C12H36AgBiI12N4 [P-1, No. 2] | r²SCAN+SOC | valence spin splitting: 0.00 meV | valence spin splitting coefficient α: 0.00 eV Å | conduction spin splitting: 0.00 meV | conduction spin splitting coefficient α: 0.00 eV Å
Y3Mg3PtCuZn [P-6] | DFT-r2SCAN | field gradient Vzz (Cu): 1.09 ×10²¹ V/m² | field gradient's asymmetry (Cu): 0.00 | quadrupole coupling size (Cu): 5.82 MHz | highest NQR line (Cu): 2.91 MHz | field gradient Vzz (Zn): 2.28 ×10²¹ V/m² | field gradient's asymmetry (Zn): 0.00
Ca5Zn4Ge [P4/mmm] | DFT-r2SCAN | colour CIELAB (L*): 80 | colour CIELAB (a*): 1 | colour CIELAB (b*): 1 | colour CIELAB (C*): 1
As4Ba2Sr3 [P2_1/c, No. 14], Se substitutional on As (Se_{As}), 4e position (0.4, 0.53, 0.68), grown under conditions most conducive to this defect | r²SCAN+rVV10 with HSE06 band edges (remark: further charges may be stable) | formation energy with Fermi level at valence band top (charge +1): -0.45 eV
MgTe2 (magnesium ditelluride) [Pnnm, No. 58] | DFT (LDA) | volume: 28.8 Å³ per atom [experiment: MgTe2 (Pa-3): volume 28.89 Å³/atom (diffraction)]
BrK3O [P4/mbm, No. 127], (101) slab, 10.6 Å slab | r²SCAN+D4 | surface electron affinity: 0.74 eV
Ba3Fe2O9Zr [P-3m1, No. 164] | r²SCAN+U | net magnetic moment: 0.53 μB per atom
MoZnO4, substitutional boron impurity at the zinc site in a sheet, site fraction 1/6 | DFT-r2SCAN | substitution energy: -0.03 eV